Simulation summary

Q: What does r2SCAN+rVV10 and r2SCAN give for orthorhombic Ag₂GeTe₃ (Cmc2₁, No. 36)?
A: The largest shear thickness coupling k2 is 0.1 %, the largest clamped film e31f is 0.14 C/m² and the largest harvesting figure is 0.13 GPa.

Task: estimate the r2SCAN with HSE06 band edges result for O on As's site in Be2Si2AsP3 (C2) (in the growth that favours it most).
Answer: formation energy with Fermi level in mid gap 2.98 eV

Task: estimate the r2SCAN+rVV10 result for trigonal ordered GeS₀.₇₅Se₀.₇₅Te₀.₅ (P3m1, No. 156).
Answer: density of states within about 0.4 eV of the Fermi level 0.365 states/eV per atom

Task: estimate the r²SCAN result for monoclinic Zr₆C₃O₂N (C2/m, No. 12).
Answer: field gradient Vzz (O) -0.83 ×10²¹ V/m², field gradient's asymmetry (O) 0.28, quadrupole coupling size (O) 0.516 MHz, highest NQR line (O) 0.152 MHz, field gradient Vzz (N) -0.82 ×10²¹ V/m² and field gradient's asymmetry (N) 0.32

Task: estimate the r2SCAN+rVV10 result for cubic AmLiRb₂Cl₆ (Fm-3m, No. 225).
Answer: calculated least direct gap 0.60 eV

Q: What does r²SCAN give for trigonal Pt₈LaCa₃ (P3m1, No. 156)?
A: The field gradient Vzz (La) is 0.64 ×10²¹ V/m², the field gradient's asymmetry (La) is 0.00, the quadrupole coupling size (La) is 3.19 MHz and the highest NQR line (La) is 0.683 MHz.

Task: estimate the r2SCAN+U result for tetragonal Ti₄O₅ (I4/m, No. 87).
Answer: highest phonon frequency 657 cm-1, highest longitudinal phonon frequency at gamma 657 cm-1, mean phonon frequency 361 cm-1, Debye temperature of the mean phonon frequency 692 K, widest phonon gap 17 cm-1 and zero point energy 67.1 meV/atom

Task: estimate the r²SCAN result for monoclinic Cu₃POSe₃ (010) (Cm, No. 8) (Cu termination above Se).
Answer: work function 5.51 eV

Q: What does r2SCAN+U+rVV10 give for monoclinic Fe₂RbCl₈ (C2/m, No. 12)?
A: The states at the Fermi level per eV per atom of its element (Fe 3d) is 0.036 and the states at the Fermi level per eV per atom of its element (Cl 3p) is 0.14.

Task: estimate the r²SCAN result for hexagonal Ti₅P₃ (10-12) (P6₃/mcm, No. 193).
Answer: surface energy 1.61 J/m²

Q: What does r2SCAN+U give for monoclinic TiMn₂F₈ (C2/m, No. 12)?
A: The mean Bader charge (Mn) is 1.69 e, the mean Bader charge (Ti) is 2.60 e and the mean Bader charge (F) is -0.75 e.

Q: What does r2SCAN+U give for monoclinic NbMnBa₂O₆ (C2/c, No. 15)?
A: The bulk modulus is 143 GPa.

Task: estimate the r²SCAN result for tetragonal NiMnZrSi₂ (I-4m2, No. 119).
Answer: field gradient Vzz (Zr) 0.44 ×10²¹ V/m², field gradient's asymmetry (Zr) 0.95, quadrupole coupling size (Zr) 1.88 MHz, highest NQR line (Zr) 0.500 MHz, field gradient Vzz (Mn) -2.45 ×10²¹ V/m² and field gradient's asymmetry (Mn) 0.79

Task: estimate the r²SCAN result for hexagonal Bi₃Sc₅S (10-10) (P6₃/mcm, No. 193) (Bi termination above Sc).
Answer: moment within spheres of topmost atoms (Sc) 0.58 μB

Q: What does r²SCAN give for monoclinic AgSnO₅As (C2/c, No. 15)?
A: The elastic constant (C46) is 9.6 GPa.

Q: What does r²SCAN give for a neutral Ni vacancy in η-TiNi3 (P63/mmc) (site 6g at 0.5 0 0, Ni-rich)?
A: The formation energy is 1.93 eV.

Q: What does HSE give for an interstitial H atom in trigonal BiB₂O₄F (P3₂, No. 145) (remark: further charges may be stable)?
A: The transition level above valence band (+1/-1) is 4.10 eV and the transition level below conduction band (+1/-1) is 1.85 eV.

Task: estimate the HSE result for monoclinic Ga₅AuTe₈ (100) (C2, No. 5) (a half-occupied layer of Te termination above Ga, from the bulk band edges).
Answer: surface ionization energy 5.19 eV

Task: estimate the DFT-LDA result for hexagonal diamond Si (P6₃/mmc, No. 194) (-0.5% uniaxial strain parallel to [0001]).
Answer: volume 19.5 Å³ per atom
When unstrained Si (Fd-3m) is measured, the volume is 20.02 Å³/atom (298 K, diffraction).

Task: estimate the HSE result for trigonal NpMnNaBr₆ (P-31c, No. 163).
Answer: sizes of the largest moments within atomic spheres (Mn) 4.56 μB and sizes of the largest moments within atomic spheres (Np) 3.77 μB

Q: What does HSE06 with spin-orbit coupling give for KCdWTe2Cl3 (P3)?
A: The band gap with spin-orbit coupling in HSE06 is 1.13 eV, the spin splitting at the valence edge in HSE06 is 618 meV, the spin splitting at the conduction edge in HSE06 is 32 meV, the valley splitting of the valence edge in HSE06 is 618 meV and the excess of the least direct gap over the band gap with spin-orbit coupling in HSE06 is 0.00 eV.

Task: estimate the HSE result for orthorhombic Ga₂GeO₅ (Pnnm, No. 58).
Answer: calculated least direct gap 4.51 eV and calculated band gap with spin-orbit coupling 4.51 eV

Q: What does r2SCAN+SOC give for mobile electrons in monoclinic ordered Sr₀.₅Ca₀.₅S₃ (C2, No. 5)?
A: The highest power factor over relaxation time (300 K) is 8.5 ×10¹⁰ W/(m K² s), the highest power factor over relaxation time (600 K) is 25 ×10¹⁰ W/(m K² s) and the highest power factor over relaxation time (900 K) is 37 ×10¹⁰ W/(m K² s).

Q: What does r²SCAN give for monoclinic ErCuTe₂O₆Br (P2₁/c, No. 14)?
A: The nearest neighbours (Te–O) is 1.87 Å, the nearest neighbours (Cu–O) is 1.90 Å, the nearest neighbours (Er–O) is 2.28 Å and the nearest neighbours (Cu–Br) is 3.00 Å.

Task: estimate the r2SCAN+rVV10 result for monoclinic MnMgSb₂S₄Br₂ (C2/m, No. 12).
Answer: field gradient Vzz (Br) -9.36 ×10²¹ V/m², field gradient's asymmetry (Br) 0.15, quadrupole coupling size (Br) 69.8 MHz and highest NQR line (Br) 35.1 MHz

Q: What does r²SCAN give for orthorhombic WTa₃ (Cmmm, No. 65)?
A: The bulk modulus is 225 GPa.

Q: What does r2SCAN with HSE06 band edges give for Pd2Si on In2AsP(001) (remark: this method failed a lab check: a barrier's change between two contacts on one III–V crystal; this method failed a lab check: a barrier's change between two nitrides or other such compounds on Si or Ge)?
A: The electron barrier is -0.0318 eV and the hole barrier is 0.783 eV.

Task: estimate the r²SCAN result for tetragonal Ru₄ScGe₃ (I4/mmm, No. 139).
Answer: reflectance (450 nm) 49 %, reflectance (550 nm) 48 %, reflectance (633 nm) 45 % and reflectance (650 nm) 45 %

Q: What does r2SCAN+rVV10 give for Ba2AuZrTe5 (Cmc21)?
A: The calculated band gap with spin-orbit coupling is 0.00 eV.

Task: estimate the r²SCAN result for triclinic OsPbF₆ (P-1, No. 2).
Answer: electron mass (at 14° from [101]) 14 m_e

Q: What does r²SCAN give for MgNbRuIr (F-43m)?
A: The permittivity at 633 nm (ε1) is 12 and the permittivity at 633 nm (ε2) is 30.

Task: estimate the r²SCAN result for monoclinic VCr₂Se₄ (C2/m, No. 12) (300 K).
Answer: frequency below which heat is carried (50%) 66 cm-1 and frequency below which heat is carried (90%) 136 cm-1